First-principles data

[hybrid DFT (HSE06)] SrSnGeO5 (space group C2/c): magnetic moment per atom = 0.0 μB/atom
[r²SCAN+D4] WSb2O6 (space group P21/c): calculated band gap E_g = 0.8 eV; vs measured: WSb2O6 (P-1): band gap 2.42 eV (nanostructure, UV-vis absorption edge of a suspension)
[DFT (r2SCAN)] KBa2NPo (space group Cmcm): ρ_calc = 5.17 g/cc, atomisation energy per atom = 3.39 eV atom⁻¹
[DFT (PBEsol)] CuAu-ordered Ga0.5Al0.5N (space group P-4m2), ε_biax = +0.8% in the (001) plane: lattice parameter along the a axis = 3.167 Å, cell length c = 4.384 Å, ρ_calc = 4.709 g/cc, average nearest-neighbor distance = 1.913 Å, shortest Ga–neighbor distance in the first coordination shell = 1.953 Å, first-shell Ga bond distance (max.) = 1.953 Å